Calculated properties

Calculations on SrAu2Ga5 intermetallic [P4mm, #99] with r²SCAN yield a highest Γ-point phonon frequency without LO–TO splitting of 206 cm-1, a lowest optical phonon frequency of 50 cm-1 and a frequency ω for in-phase motion of strontium and its periodic copies of 103 cm-1. Calculations on potassium lithium cadmium sulfide (KLiCdS2) [P2/m, #10] with r²SCAN+rVV10 yield a calculated density of 3.24 g/cm³, a decomposition energy (negative if stable) of -26 meV atom⁻¹ and a crystal binding energy relative to isolated atoms of 3.25 eV atom⁻¹. Calculations on ilmenite-type magnesium metastannate [R-3, #148] with PET-OMAD-S (machine-learned potential) yield a c44 of 70.87 GPa, a Poisson's ratio (Voigt–Reuss–Hill average) of 0.281, a longitudinal sound velocity vl (polycrystalline) of 6.686 km/s, a transverse elastic wave velocity in the polycrystal of 3.691 km/s and an elastic-constant Debye temperature TD of 545.0 K. Calculations on CsCl-type RuSi [Pm-3m] (+1.5% uniaxial strain along [110], other dimensions held) with PET-OMAD-S (machine-learned potential) (remark: without LO-TO splitting) yield a maximum zone-center phonon frequency (no LO-TO splitting) of 247 cm-1. Calculations on HfO2: the (−111) surface of monoclinic HfO2 with 1 C, 2 F and 3 H added, structure 97c7a8 with PBEsol yield an energy change from the start of -1.30 eV. With PBE, we obtain for BaCoIO6 [P312] a calculated density of 5.23 g/cm³, a decomposition energy (negative if stable) of -11 meV atom⁻¹ and a crystal binding energy relative to isolated atoms of 4.21 eV atom⁻¹. Calculations on thallium strontium hafnium fluoride (TlSrHfF7) [Cmcm, #63] with HSE06 yield a theoretical direct gap Eg^dir of 6.85 eV. Calculations on Hf2CuAl intermetallic [P4/mmm, #123] with PET-OMat-S (machine-learned potential) (remark: without LO-TO splitting) yield a maximum zone-center phonon frequency (no LO-TO splitting) of 283 cm-1. Calculations on δ′-NbN [P63/mmc] with PBEsol yield a bulk modulus of 343 GPa. Experimentally, NbN (hexagonal epsilon-NbN, P63/mmc) has a bulk modulus of 373.3 GPa (ceramic, 300 K, ultrasonic interferometry). Calculations on LaZn intermetallic [Pm-3m, #221] with PBEsol (remark: doubtful) yield a mean Gruneisen parameter ⟨γ⟩ (300 K) of 1.080. With PBEsol, we obtain for rutile stannic oxide [P4_2/mnm, #136] (at 8 GPa) (remark: without LO-TO splitting) a maximum zone-center phonon frequency (no LO-TO splitting) of 781 cm-1. When SnO2 (rutile, P42/mnm) at ambient pressure is measured, the highest zone-centre phonon is 777 cm⁻¹ (single crystal, B2g mode). Calculations on LiMnH2F6 [P-1, #2] with r²SCAN+rVV10 yield a cell volume per atom of 9.3 Å³/atom. Calculations on a 2D form of In6Se5S [Cm, #8] (number of layers: 1) with r²SCAN+D3(BJ) yield a cleaving energy of 0.25 J/m². With r²SCAN+U, we obtain for silver manganese chloride (AgMnCl4) [Fdd2, #43] a largest atomic magnetic moment of 4.35 μ_B, a net magnetization of 0.34 T, a magnitude of the spin polarisation of the Fermi-level density of states of 96 % and an energy by which FM order is favored over the best competing order of 7 meV per magnetic atom. Calculations on TiTa6W intermetallic [R3m, #160] with PBEsol with the coupling to phonons yield a γ of 45.10 mJ/(mol K²). With r²SCAN, we obtain for hafnium tungsten nitride (HfWN2) [P-6m2, #187] an electronic density of states near the Fermi level (within about 0.2 eV) of 0.116 states/eV per atom. With PBE, we obtain for zinc(II) oxide [F-43m, #216] a theoretical Eg of 0.63 eV. As measured, it has a band gap of 3.27 eV (zinc blende). Calculations on potassium scandium indium sulfide (KSc2InS4) [P2/m, #10] with r²SCAN+rVV10 yield a ΔEf of -1.79 eV atom⁻¹. Calculations on rock-salt niobium monocarbide (+2.4% uniaxial strain parallel to [110]) with MEAM (force field) yield a strain energy of 8.926 meV atom⁻¹ and a σ_uniaxial (tensile > 0) of 9.970 GPa. With PET-OMat, we obtain for Li3Ni2Cu3 intermetallic [P-62m, #189] a temperature derivative of pressure at constant volume and 300 K from a machine-learned interatomic potential of 3.99 MPa/K. With HSE06, we obtain for Bi2MgTiO6 [I4mm] a theoretical direct gap Eg^dir of 3.67 eV. Calculations on double perovskite La2CoFeO6 [P2_1/c, #14] with r²SCAN yield a largest atomic magnetic moment of 3.75 μ_B and a net magnetization of 0.00 T. With r²SCAN+rVV10, we obtain for CaAcN2H [R3m, #160] a calculated density of 6.47 g/cm³ and a crystal binding energy relative to isolated atoms of 4.68 eV atom⁻¹. Calculations on Sc2PtAu intermetallic [P4/mmm, #123] with r²SCAN yield a calculated density of 10.81 g/cm³, a decomposition energy (negative if stable) of 21 meV atom⁻¹ and a crystal binding energy relative to isolated atoms of 5.36 eV atom⁻¹.